Computed values

| Crystal | Space group | System | Theory | Remark | Result | measured |
|---|---|---|---|---|---|---|
| ZnSiN2 | P3m1 | -1% biaxial strain in the (0001) plane | DFT (PBEsol) | - | mean atomic volume 10.3 Å^3/atom | - |
| GaLiN₄Si₂ | I4̄ | - | r2SCAN+rVV10 | - | magnetization M 0.00 μ_B/atom | - |
| HgSnF6 | R-3 | start: r²SCAN | G0W0@r2SCAN | - | min. Eg^dir (G0W0, r2SCAN start) 6.20 eV; r2SCAN-based G0W0 direct–fundamental gap difference 0.00 eV | - |
| L12 MnZn₃ | - | v_Mn⁰ center, 32-site supercell | vdW-DF-C09 | not the ground state | average DOS within approximately ±0.4 eV of the Fermi level 0.573 states/eV per atom; spin polarisation near the Fermi level -25.00 %; total magnetic moment per cell 17.64 μB; highest spin magnetic moment among all atomic sites 3.045 μB | - |
| B₄Nb₂Sc | Immm | - | r2SCAN meta-GGA | - | calculated density 6.05 g/cm3; decomposition energy (negative if stable) 3 meV atom⁻¹; E_coh per atom 6.82 eV/atom; DOS at EF 0.23 per eV per atom | - |
| NaTl-type CdLi | Fd3̄m | - | DFT (PBEsol) | - | average DOS within approximately ±0.2 eV of the Fermi level 0.326 states/eV per atom; average band velocity magnitude at EF 10.35 10⁵ m/s; VRH shear modulus G 18.00 GPa; E_VRH 47.15 GPa; second-order elastic constant C11 49.15 GPa; second-order elastic constant C12 37.49 GPa | - |
| hcp hafnium | - | - | DFT (PBE) | - | average DOS within approximately ±0.2 eV of the Fermi level 0.760 states/eV per atom | - |
| ordered ZnSe₀.₅Te₀.₅ | P4̄m2 | under 4 GPa | DFT (PBEsol) | without LO-TO splitting | highest Γ-point phonon frequency 224 1/cm | - |
| Ba₄Ni₃O₉ | Imm2 | - | r2SCAN+U | - | heat of formation -2.01 eV/atom | - |
| BeMn₃ | Pm3̄n | - | r2SCAN meta-GGA | - | calculated density 6.02 g/cm3; E_coh per atom 3.31 eV/atom; DOS at EF 0.582 per eV per atom | - |
| B₂SnTi₂ | P6̄m2 | - | r2SCAN meta-GGA | - | bulk elastic modulus 166 GPa | - |
| AlAuBa₂ | Amm2 | - | r2SCAN meta-GGA | - | heat of formation -0.49 eV/atom | - |
| H₃Na₂Pd | Immm | treated as non-magnetic | HSE06 hybrid DFT | - | calculated energy gap 0.00 eV | - |
| SrHBr (strontium hydride bromide) | P4/nmm | - | PET-OMAD-S (machine-learned potential) | - | VRH shear modulus G 22.21 GPa; E_VRH 55.22 GPa; second-order elastic constant C11 69.98 GPa; second-order elastic constant C12 20.63 GPa; second-order elastic constant C13 25.97 GPa; second-order elastic constant C33 43.41 GPa | - |
| InP doped to 10^17.3 cm⁻³ with zinc, grown at 950 °C in 10^−1 bar of hydrogen with the anion chemical potential a fraction 0.33 of the way from the anion-poor to the anion-rich limit, and subsequently annealed at 475 °C | - | - | VASP (PBEsol with hybrid band edges) | - | log10 hole carrier concentration (cm-3) 17.27; log10 of the number of compensating elementary charges per cm³ 14.78; decimal logarithm of the solubility in atoms per cubic centimetre 19.66; thermodynamic supersaturation -0.821 eV | - |
| K4BeSb2 | R-3m | - | r2SCAN+rVV10 | - | calculated density 2.44 g/cm3; decomposition energy (negative if stable) 0 meV atom⁻¹; E_coh per atom 2.36 eV/atom | - |
| Au₂I₅Rb₃ | C2/m | - | DFT (PBE) | - | mean atomic volume 71.0 Å^3/atom | - |
| CuLi₃ | Pm3̄m | - | DFT (PBE) | - | VRH Poisson's ratio 0.306; polycrystalline longitudinal elastic wave velocity vl 4.325 km s⁻¹; transverse elastic wave velocity in the polycrystal 2.285 km s⁻¹; elastic-constant Debye temperature TD 305.7 K | - |
| BaRh₂ | Fd3̄m | - | DFT (PBE) | - | mean atomic volume 20.6 Å^3/atom | - |
| CaTl₃ | Pm3̄m | - | r2SCAN meta-GGA | - | magnetization M 0.00 μ_B/atom | - |
| CaAl2Si2 | P-3m1 | no spin | r2SCAN meta-GGA | - | bulk elastic modulus 67 GPa | - |
| YBi2O4Cl | P4/mmm | - | r2SCAN+rVV10 | - | mean atomic volume 16.4 Å^3/atom | volume 16.46 Å³/atom (diffraction) |
| ordered Rb₀.₅K₁.₅S | Pn3̄m | - | HSE06 hybrid DFT | - | calculated minimum vertical gap between the valence and conduction bands 3.15 eV | - |
| PON | C2/m | - | HSE06 hybrid DFT | - | calculated energy gap 6.80 eV | - |
| cubic cadmium selenide | F4̄3m | - | bond-order (force field) | - | mean atomic volume 27.6 Å^3/atom | CdSe (P63mc): volume 28.05 Å³/atom (diffraction) |
| As₂K₄Zn | R3̄m | - | PET-MAD-S 1.6 (machine-learned potential) | - | lowest zone-center optical phonon frequency (negative if imaginary) 41.22 1/cm; isotropic average of the lattice thermal conductivity tensor at 300 K 1.122 W m-1 K-1; lattice thermal conductivity perpendicular to the c axis at 300 K 1.199 W m-1 K-1; lattice thermal conductivity κL along c at 300 K 0.967 W m-1 K-1; lattice thermal conductivity (κxx + κyy + κzz)/3 at 300 K with one isotope per element 1.125 W m-1 K-1 | - |
| C₄HgN₄PbS₄ | I222 | - | r2SCAN meta-GGA | - | mean atomic volume 21.1 Å^3/atom | - |
| Ni₃Rh₂Si₃Y | Cmcm | - | r2SCAN meta-GGA | - | magnetization M 0.00 μ_B/atom | - |
| CsLi2Bi | R-3m | - | r2SCAN meta-GGA | - | calculated density 4.30 g/cm3; decomposition energy (negative if stable) -20 meV atom⁻¹; E_coh per atom 2.15 eV/atom | - |
| ordered W₀.₅Mo₀.₅Te₂ | Pmn2₁ | free-standing 2D crystal, 2 layers thick | PBE+D3(BJ) | - | cleavage energy Ecl 0.59 J/m² | - |
| BN (boron nitride) | F4̄3m | (001) in-plane biaxial strain of -1.5% | DFT (PBEsol) | - | calculated density 3.594 g/cm3; average nearest-neighbor distance 1.550 angstrom; shortest B nearest-neighbour distance 1.550 angstrom; d_max from B to its first coordination shell 1.550 angstrom; lattice strain perpendicular to the (001) planes 0.684 % | unstrained BN (cubic, F-43m): density 3.5 g/cm³ (298 K) |
| BiCsPd₅S₂ | P4/mmm | - | r2SCAN+rVV10 | - | calculated density 8.55 g/cm3; decomposition energy (negative if stable) 42 meV atom⁻¹; E_coh per atom 4.05 eV/atom; DOS at EF 0.38 per eV per atom | - |